First-principles data

According to r2SCAN+rVV10 with HSE06 band edges, V_Th in Ba₃ThSe₅S₂ (No. 44) (remark: further charges may be stable) has an unpaired-spin count for q = -4 of 0.00.
At the r2SCAN level, scandium palladium gallium germanide (Sc₂Pd₂Ga₃Ge) (No. 8) shows a bulk modulus K of 120 GPa.
According to r2SCAN, CrSbSe (No. 198) has a spontaneous magnetization of 0.53 T.
According to r2SCAN+rVV10, amorphous Al58B28P14 oxide (remark: a learned potential made the glass) has a density of 2.568 g/cm^3, an elastic modulus (E) of 81.255 GPa, an average cation coordination of 3.974, a mean bond distance of 1.664 Å and a ΔE_form of -2.888 eV atom⁻¹.
In experiments on TiNb2O7 (alloy, C2/m), the refractive index is 2.37 (at 589 nm, spectroscopic ellipsometry). At the r2SCAN shifted to the HSE06 gap level, titanium niobium oxide (TiNb₂O₇) (No. 8) shows a static index of refraction (electronic only) of 2.20, an electronic dielectric constant of 4.86, an index of refraction n for 589 nm light of 2.29, a long-wavelength birefringence of 0.079, a Δn at 589 nm of 0.090 and a Vd of 20.
According to r2SCAN + SOC, p-type transport in magnesium tantalum sulfide (MgTa₂S₄) (No. 44) (remark: The undoped crystal's own electrons and holes change the coefficient by 10 μV/K or more up to 10¹⁸ per cm³ at 300 K, up to 10¹⁹ at 600 K and up to 10²⁰ at 900 K, and the second set's often at heavier doping and lower temperature too. Those values, of which some even have their sign reversed, hang on the gap, and on giving electrons and holes the same relaxation time. r2SCAN usually makes a gap too narrow. HSE06 gives these bands a gap of 0.48 eV) has a S (900 K, doping 1e+18 cm⁻³) of -49 μV K⁻¹, a S (900 K, doping 1e+19 cm⁻³) of 8 μV K⁻¹, a S (900 K, doping 1e+20 cm⁻³) of 183 μV K⁻¹ and a S (900 K, doping 1e+21 cm⁻³) of 89 μV K⁻¹.
According to PBEsol, Ba₂HgO₂Cl₂ (No. 12) (remark: without LO-TO splitting) has a highest Γ-point phonon frequency of 597 cm⁻¹.
At the r2SCAN level, barium zinc gallium germanide (Ba₂ZnGa₄Ge₃) (No. 115) shows a Zn quadrupolar coupling magnitude of 10.5 MHz and a max. NQR freq. (Zn) of 3.16 MHz.
At the PET-OMat-S (machine-learned potential) level, ordered Zr₃Hg₀.₅Zn₀.₅ (No. 200) shows a bulk modulus K of 98 GPa.
At the PBEsol level, Pb₄SnSe₃Te₂ (No. 166) shows an atomic volume of 30 Å3/atom.
At the r2SCAN level, Li2Pr2Ge3 (Cmcm) shows a plasma frequency ωp of 1.92 eV, a vF,rms of 4.35 ×10⁵ m/s, a ρ·λ of 63.5 ×10⁻¹⁶ Ω m², a lowest free-carrier plasma energy of 1.36 eV, a maximum plasma frequency of 2.18 eV and a figure of merit ρλ along the optimal transport axis of 48.5 ×10⁻¹⁶ Ω m².
At the r2SCAN level, the aluminum–vanadium anti-site defect pair in V₂AlC MAX phase (No. 194) (charge: 0) shows a close anti-site pair energy of 2.26 eV.
According to r2SCAN, Y4ZrRh5 (P4/mmm) has a shear modulus μ of 36 GPa and an elastic modulus (E) of 98 GPa.
According to r2SCAN, CaCoGe2 (Cmcm) has a plasma frequency ωp of 4.01 eV, a vF,rms of 4.66 ×10⁵ m/s, a ρ·λ of 15.2 ×10⁻¹⁶ Ω m², a lowest free-carrier plasma energy of 3.09 eV, a maximum plasma frequency of 4.76 eV and a figure of merit ρλ along the optimal transport axis of 11.6 ×10⁻¹⁶ Ω m².
At the r2SCAN level, La₂Ir₂Si₂C (No. 12) shows an electronic density of states at the Fermi level N(EF) of 0.54 per eV per atom.
At the LDA level, Mg5FeS6 (C2/m) shows an electronic density of states near the Fermi level (within about 0.4 eV) of 0.344 states/eV per atom, a spin polarization near the Fermi level of -99.72 % and a max. atomic spin moment ms of 3.250 Bohr magnetons.
At the r2SCAN+rVV10 level, Ba₄As₂Se (No. 227) shows a 4p-projected electron count per Se site in the occupied bands of 5.5 and an occupied Se 4p band center relative to the valence band maximum of -1.57 eV.
According to r2SCAN+rVV10, C7H8CdN4O5S (P21) has a 4d-projected electron count per Cd site in the occupied bands of 10, an occupied Cd 4d band center relative to the valence band maximum of -5.79 eV, a 2p-projected electron count per C site in the occupied bands of 2.7, an occupied C 2p band center relative to the valence band maximum of -4.95 eV, a 2p-projected electron count per O site in the occupied bands of 5.0 and an occupied O 2p band center relative to the valence band maximum of -2.76 eV.
At the r2SCAN shifted to the HSE06 gap + SOC level, Fr2ZnGe (Cmcm) shows a theoretical absorption threshold measured from the band-gap energy of 0.60 eV, a direct absorption onset at α = 10 μm⁻¹ of 1.28 eV, an optical absorption coefficient for vertical transitions at a wavelength of 589 nm of 44 per μm and a photovoltaic efficiency limit of a 0.5 μm film from direct optical transitions of 6.5 %.
According to r2SCAN, MgZn7Se8 (F-43m) has an electronic dielectric constant of 6.11, an ε_ion of 3.04, a refractive index of 2.47, a birefringence of 0.000, an electronic zero-frequency reflectivity R(0) of 0.180 and an optical polarizability of 55.7 Å³ per formula unit.
At the HSE06 level, Ba₃Fe₃TaSi₂O₁₄ (No. 150) (remark: the magnetic order is undecided) shows a max. atomic moment of 3.84 Bohr magnetons, a spontaneous magnetization of 0.17 T and an energy of the lowest non-ferromagnetic order relative to the ferromagnetic state of -16 meV per magnetic atom.
At the r2SCAN+rVV10 level, rubidium manganese scandium selenide (Rb₃MnSc₂Se₆) (No. 12) shows a formation energy from the elements of -1.6 eV atom⁻¹.
According to r2SCAN+rVV10, melt-quenched amorphous Si₀.₄₃N₀.₂₇C₀.₂₁H₀.₀₉ (ρ = 2.429 g/cm³) (remark: a learned potential made the glass; this method failed its lab check; its conductivities tend to be low) has an Allen–Feldman thermal conductivity κAF at T = 100 K of 0.430 W/(m·K), an Allen–Feldman thermal conductivity κAF at T = 150 K of 0.673 W/(m·K), an Allen–Feldman thermal conductivity κAF at T = 200 K of 0.854 W/(m·K), an Allen–Feldman thermal conductivity κAF at T = 250 K of 0.986 W/(m·K), an Allen–Feldman thermal conductivity κAF at T = 400 K of 1.21 W/(m·K) and an Allen–Feldman thermal conductivity κAF at T = 500 K of 1.28 W/(m·K).
According to r2SCAN+rVV10, P63/mmc PtSb(10-10) on I-4 Hg2GeSe4(210) (remark: this method failed a lab check: work of separation) has an ideal work of separation (W_sep) of 0.76 J/m^2.
At the r2SCAN level, lithium magnesium oxide (Li₆MgO₄) (No. 137) shows an atomic volume of 9 Å3/atom.
At the r2SCAN level, barium calcium silver arsenide (BaCaAg₂As₂) (No. 164) (+1.5% uniaxial strain along [11-20]) shows a strain energy of 1.713 meV/atom and a σ (uniaxial, tension positive) of 1.499 GPa.
According to r2SCAN+rVV10 with HSE06 band edges, Te_Ga in GaTeCl (No. 58) (in the growth that favours it most) has an E_form at the VBM (q = +1) of 0.85 eV, an E_form at the VBM (q = 0) of 2.02 eV, an E_form at the VBM (q = -1) of 3.76 eV, an E_form at the VBM (q = -2) of 5.71 eV and an E_form at the VBM (q = -3) of 8.37 eV.
At the r2SCAN level, SnPTe3 (P21/m) shows an atomic volume of 31 Å3/atom.
At the r2SCAN level, a (110)-oriented surface of barium hafnium tin oxide (Ba₂HfSnO₆) (No. 225) (terminated by a half-occupied layer of O over Ba₂HfSnO₂, from the bulk band edges) shows an E_vac − E_CBM of 1.8 eV.
At the r2SCAN level, the Cu-Au-Ag compound Cu₂Au₂Ag (No. 15) (+1.5% biaxial strain in the (001) plane) shows a longest center-to-vertex distance in the Ag coordination polyhedron of 2.904 Å and an εzz (z normal to the (001) plane) of -1.734 %.
At the Boltzmann equation in the hybrid HSE06 level, strontium zinc oxide (SrZnO₂) (No. 62) shows an off-diagonal share of the lattice thermal conductivity at room temperature in an HSE06 BTE calculation of 6.63 %, a HSE06 anisotropy ratio (max/min) of the lattice thermal conductivity at room temperature of 1.62, a κL along the lowest-κL direction (HSE06, 300 K) of 3.83 W/(m·K), a HSE06 average phonon linewidth-to-frequency ratio at room temperature of 2.8 % and an orientationally averaged κph at room temperature from the BTE with HSE06 force constants of 4.98 W/(m·K).
According to r2SCAN+U, YAg3Ni4O12 (Im-3) has a magnetic moment of 0.2 Bohr magnetons per atom.